## Fe3Al2Si4 (space group Cmcm)
PBEsol+DMFT at 600 K with a fixed double counting results
magnetic ions' share of the states at the poorer edge of the gap by DMFT, taken as 0 if there is no gap or a wide band sets it: 0.00 %
electronic heat capacity coefficient by DMFT: 8.46 mJ/(mol K²)

## Ti2Ni (space group Fd-3m)
r2SCAN+DMFT at 600 K with a fixed double counting results
magnetic ions' share of the states at the poorer edge of the gap by DMFT, taken as 0 if there is no gap or a wide band sets it: 0.00 %
electronic heat capacity coefficient by DMFT: 11.49 mJ/(mol K²)

## V6InSn (space group Pmma)
PBEsol+DMFT at 600 K with a fixed double counting results
magnetic ions' share of the states at the poorer edge of the gap by DMFT, taken as 0 if there is no gap or a wide band sets it: 0.00 %
electronic heat capacity coefficient by DMFT: 36.0 mJ/(mol K²)

## Ti2Co3RhIn2 (space group P42/mcm)
r2SCAN+DMFT at 600 K with a fixed double counting results
magnetic ions' share of the states at the poorer edge of the gap by DMFT, taken as 0 if there is no gap or a wide band sets it: 0.00 %
electronic heat capacity coefficient by DMFT: 39.2 mJ/(mol K²)

## orthorhombic YNiO3
PBEsol+DMFT at 600 K results
magnetic ions' share of the states at the poorer edge of the gap by DMFT, taken as 0 if there is no gap or a wide band sets it: 0.00 %
electronic heat capacity coefficient by DMFT: 13.5 mJ/(mol K²)

## L10 TiGa (space group P4/mmm)
PBEsol+DMFT at 600 K with a fixed double counting results
magnetic ions' share of the states at the poorer edge of the gap by DMFT, taken as 0 if there is no gap or a wide band sets it: 0.00 %
electronic heat capacity coefficient by DMFT: 4.44 mJ/(mol K²)

## V2AlN (space group P63/mmc)
r2SCAN+DMFT at 600 K with a fixed double counting results
magnetic ions' share of the states at the poorer edge of the gap by DMFT, taken as 0 if there is no gap or a wide band sets it: 0.00 %
electronic heat capacity coefficient by DMFT: 6.36 mJ/(mol K²)

## Ti2TaSi2 (space group P4/mbm)
r2SCAN+DMFT at 600 K with a fixed double counting results
magnetic ions' share of the states at the poorer edge of the gap by DMFT, taken as 0 if there is no gap or a wide band sets it: 0.00 %
electronic heat capacity coefficient by DMFT: 5.20 mJ/(mol K²)

## NaFe4As12 (space group Im-3), double counting: fixed, bands: r2scan, kelvin: 600
r2SCAN+DMFT at 600 K with a fixed double counting results
magnetic ions' share of the states at the poorer edge of the gap by DMFT, taken as 0 if there is no gap or a wide band sets it: 0.00 %
electronic heat capacity coefficient by DMFT: 104 mJ/(mol K²)

## CaRh (space group Cmcm)
PBEsol+DMFT at 600 K with a fixed double counting results
magnetic ions' share of the states at the poorer edge of the gap by DMFT, taken as 0 if there is no gap or a wide band sets it: 0.00 %
electronic heat capacity coefficient by DMFT: 4.18 mJ/(mol K²)

## Zr3Co3GaGe2 (space group P-62m), double counting: fixed, bands: pbesol, kelvin: 600
PBEsol+DMFT at 600 K with a fixed double counting results
magnetic ions' share of the states at the poorer edge of the gap by DMFT, taken as 0 if there is no gap or a wide band sets it: 0.00 %
electronic heat capacity coefficient by DMFT: 46.8 mJ/(mol K²)

## VCoB3 (space group Cmcm)
PBEsol+DMFT at 600 K with a fixed double counting results
magnetic ions' share of the states at the poorer edge of the gap by DMFT, taken as 0 if there is no gap or a wide band sets it: 0.00 %
electronic heat capacity coefficient by DMFT: 5.25 mJ/(mol K²)

## Ti4GaC3 MAX phase
PBEsol+DMFT at 600 K with a fixed double counting results
magnetic ions' share of the states at the poorer edge of the gap by DMFT, taken as 0 if there is no gap or a wide band sets it: 0.00 %
electronic heat capacity coefficient by DMFT: 4.88 mJ/(mol K²)

## δ-TiH2 (space group Fm-3m)
PBEsol+DMFT at 600 K with a fixed double counting results
magnetic ions' share of the states at the poorer edge of the gap by DMFT, taken as 0 if there is no gap or a wide band sets it: 0.00 %
electronic heat capacity coefficient by DMFT: 6.3 mJ/(mol K²)
lab value: TiH2 (phase not stated): Sommerfeld coefficient 4.5 mJ/(mol K²)

## Ni5Pt6 (space group P1)
PBEsol+DMFT at 600 K with a fixed double counting results
magnetic ions' share of the states at the poorer edge of the gap by DMFT, taken as 0 if there is no gap or a wide band sets it: 0.00 %
electronic heat capacity coefficient by DMFT: 87 mJ/(mol K²)

## LaThCo4B4 (space group P4/mmm), double counting: fixed, bands: r2scan, kelvin: 600
r2SCAN+DMFT at 600 K with a fixed double counting results
magnetic ions' share of the states at the poorer edge of the gap by DMFT, taken as 0 if there is no gap or a wide band sets it: 0.00 %
electronic heat capacity coefficient by DMFT: 7 mJ/(mol K²)

## Zr5CuBi3 (space group P63/mcm)
PBEsol+DMFT at 600 K with a fixed double counting results
magnetic ions' share of the states at the poorer edge of the gap by DMFT, taken as 0 if there is no gap or a wide band sets it: 0.00 %
electronic heat capacity coefficient by DMFT: 12.06 mJ/(mol K²)

## Ti4ZnN2 (space group Cmcm)
PBEsol+DMFT at 600 K with a fixed double counting results
magnetic ions' share of the states at the poorer edge of the gap by DMFT, taken as 0 if there is no gap or a wide band sets it: 0.00 %
electronic heat capacity coefficient by DMFT: 6.65 mJ/(mol K²)

## Er3Fe2Si3 (space group Cmcm), double counting: fixed, bands: r2scan, kelvin: 600
r2SCAN+DMFT at 600 K with a fixed double counting results
remark: 4f levels left out
magnetic ions' share of the states at the poorer edge of the gap by DMFT, taken as 0 if there is no gap or a wide band sets it: 0.00 %
electronic heat capacity coefficient by DMFT: 10.88 mJ/(mol K²)

## LaMg2Ni (space group Cmcm)
r2SCAN+DMFT at 600 K with a fixed double counting results
magnetic ions' share of the states at the poorer edge of the gap by DMFT, taken as 0 if there is no gap or a wide band sets it: 0.00 %
electronic heat capacity coefficient by DMFT: 5.92 mJ/(mol K²)

## A15 Ti3Hg (space group Pm-3n)
PBEsol+DMFT at 600 K with a fixed double counting results
magnetic ions' share of the states at the poorer edge of the gap by DMFT, taken as 0 if there is no gap or a wide band sets it: 0.00 %
electronic heat capacity coefficient by DMFT: 13.64 mJ/(mol K²)

## NiBi3 (space group Pnma)
PBEsol+DMFT at 600 K with a fixed double counting results
magnetic ions' share of the states at the poorer edge of the gap by DMFT, taken as 0 if there is no gap or a wide band sets it: 0.00 %
electronic heat capacity coefficient by DMFT: 5.40 mJ/(mol K²)
lab value: Sommerfeld coefficient 11.08 mJ/(mol K²) (from the low-temperature heat capacity, on a polycrystal)

## VTe3 (space group Cmcm)
r2SCAN+DMFT at 600 K with a fixed double counting results
magnetic ions' share of the states at the poorer edge of the gap by DMFT, taken as 0 if there is no gap or a wide band sets it: 0.00 %
electronic heat capacity coefficient by DMFT: 6.4 mJ/(mol K²)

## V8Mn2Fe (space group C2/m), double counting: fixed, bands: pbesol, kelvin: 600
PBEsol+DMFT at 600 K with a fixed double counting results
magnetic ions' share of the states at the poorer edge of the gap by DMFT, taken as 0 if there is no gap or a wide band sets it: 0.00 %
electronic heat capacity coefficient by DMFT: 30 mJ/(mol K²)